DFT results

Q: What does r²SCAN give for TiMo7 (space group P4/mmm)?
A: The calculated bandgap energy is 0.00 eV.

Task: estimate the r²SCAN result for Ca2PtGa3 (space group Cm).
Answer: nearest-neighbour Pt–Ga distance 2.55 Å, closest Ga–Ga contact distance 2.61 Å, nearest-neighbour Ca–Ga distance 3.04 Å and nearest-neighbour Ca–Pt distance 3.07 Å

Q: What does PBEsol give for ZrMoP (space group P-62m)?
A: The unit-cell parameter a is 6.884 Å, the lattice constant c is 3.418 Å, the theoretical density is 7.747 g/cm³ and the average nearest-neighbor distance is 2.565 Å.

Q: What does HSE06 give for N on Se's site in Ge2TeSe (space group R3m)?
A: The (0/-) CTL above the VBM is 0.01 eV and the (0/-) CTL below the CBM is 0.44 eV.

Q: What does SCAN give for IrMo2O6 (space group P4_2/mnm)?
A: The theoretical density is 8.13 g/cm³ and the DOS at E_F is 0.22 per eV per atom.

Q: What does r²SCAN give for Zr5SiBi3 (space group P6_3/mcm)?
A: The theoretical density is 9.26 g/cm³, the ΔE vs. competing phases is 9 meV per atom, the E_coh per atom is 5.04 eV atom⁻¹ and the DOS at E_F is 0.46 per eV per atom.

Task: estimate the r²SCAN result for Mg2CdO3 (space group Cc) (at 300 K).
Answer: lattice thermal conductivity κ_L of an individual 100 nm crystallite along the a axis 8.2 W/mK, intragrain lattice thermal conductivity along b for a grain size of 100 nm 6.2 W/mK and lattice thermal conductivity κ_L of an individual 100 nm crystallite along the c axis 9.3 W/mK

Task: estimate the PBEsol+DMFT result for MnCu3Te4 (space group P-43m).
Answer: highest long-lived on-site d-electron moment in the paramagnetic (PM) phase 3.180 μ_B and maximum instantaneous local moment of a d shell 3.462 μ_B

Task: estimate the r2SCAN+rVV10 result for LaSbS (space group P2_1/m).
Answer: compression modulus 73 GPa

Q: What does r²SCAN give for La2Ni3PdGa2 (space group P3m1)?
A: The unscreened Drude plasma energy is 4.47 eV, the smallest eigenvalue of the unscreened plasma frequency tensor is 3.28 eV, the lowest plasmon energy is 12.54 eV, the −ε_1/ε_2 at 633 nm is 0.06, the total solar absorptance of an opaque surface is 41 % and the visible light transmittance of a 10 nm film is 28 %.

Q: What does r2SCAN+rVV10 give for Si0.81Zr0.1B0.09O1.521N0.29 glass (remark: a learned potential made the glass)?
A: The ⟨Z*⟩ of B is 2.11 e, the ⟨Z*⟩ of N is -2.06 e, the ⟨Z*⟩ of O is -1.75 e, the ⟨Z*⟩ of Si is 3.25 e and the ⟨Z*⟩ of Zr is 4.24 e.

Q: What does r²SCAN give for Li2Ta4O11 (space group R-3c)?
A: The rms thermal displacement of Li atoms parallel to c at 298 K is 0.111 Å, the square root of the mean-square displacement (MSD) of Li along an axis normal to c at 298 K is 0.180 Å, the rms thermal displacement of Ta atoms parallel to c at 298 K is 0.062 Å, the square root of the mean-square displacement (MSD) of Ta along an axis normal to c at 298 K is 0.064 Å, the rms thermal displacement of O atoms parallel to c at 298 K is 0.081 Å and the square root of the mean-square displacement (MSD) of O along an axis normal to c at 298 K is 0.082 Å.

Task: estimate the r²SCAN result for Ti2PtC (space group R-3m).
Answer: formation energy from the elements -0.91 eV atom⁻¹

Task: estimate the r2SCAN with HSE06's shift result for amorphous Zn39Sn34Ga27 oxide (remark: a learned potential made the glass).
Answer: n at 633 nm 2.030

Task: estimate the r2SCAN+rVV10 result for Ho2O3 (space group Ia-3).
Answer: average volume per atom 14.4 A^3/atom
Measurements on it find a volume of 14.80 Å³/atom (diffraction).

Task: estimate the Meep, on r2SCAN+U with the gap of HSE06 result for VMoO5F (space group P2_1).
Answer: polarization extinction ratio (PER) of the wire grid at 248 nm 40.9 dB and wire-grid transmittance T at λ = 248 nm 40 %

Q: What does r²SCAN give for La2PdAgZn4 (space group Amm2)?
A: The C44 is 11.0 GPa, the C55 is 27.4 GPa and the C66 is 40.9 GPa.

Q: What does r2SCAN + SOC give for Ag2HgSnSe4 (space group Pmn2_1) (remark: The undoped crystal's own electrons and holes change the coefficient by 10 μV/K or more up to 10¹⁹ per cm³ at 300 K, up to 10²⁰ at 600 K and up to 10²⁰ at 900 K, and the second set's often at heavier doping and lower temperature too. Those values, of which some even have their sign reversed, hang on the gap, and on giving electrons and holes the same relaxation time. r2SCAN usually makes a gap too narrow. HSE06 gives these bands a gap of 0.41 eV)?
A: The intrinsic a-axis thermopower at 300 K is -11 μV K⁻¹, the intrinsic a-axis thermopower at 600 K is -13 μV K⁻¹, the intrinsic a-axis thermopower at 900 K is -15 μV K⁻¹, the intrinsic S_bb(300 K) is -90 μV K⁻¹, the intrinsic S_bb(600 K) is -97 μV K⁻¹ and the intrinsic S_bb(900 K) is -102 μV K⁻¹.

Task: estimate the HSE06 result for PtGe2 (space group Fm-3m).
Answer: lowest Γ-point phonon frequency excluding acoustic modes (imaginary reported as negative) 167.3 cm⁻¹

Q: What does r²SCAN give for the (210) surface of HfSb (space group P213)?
A: The surface energy is 1.21 J/m2.

Task: estimate the r²SCAN result for TmBi2O4Cl (space group P4/mmm) (calculated at 300 K).
Answer: wavenumber below which vibrational modes carry 50% of the heat current 61 cm⁻¹ and wavenumber below which vibrational modes carry 90% of the heat current 314 cm⁻¹

Task: estimate the LDA result for Sb substituting for Ge (site 4 of 4) in Y3Fe2Ge7 (space group P2/m) (1 in 14) (remark: doubtful: the average over energy may be far from the value at the Fermi level itself, and can even change the other way).
Answer: DOS within ~0.4 eV of E_F 0.578 states/eV per atom

Q: What does r2SCAN+rVV10 with dielectric-dependent hybrid r2SCAN band edges give for chalcopyrite AgAlTe2 (110)/cubic GaSb (110) (remark: not checked against measurements)?
A: The E_v(film) - E_v(substrate) is -0.95 eV and the E_c(film) - E_c(substrate) is 0.76 eV.

Q: What does r2SCAN+U+rVV10 give for RbVBrCl4 (space group C2/m)?
A: The average volume per atom is 33.2 A^3/atom.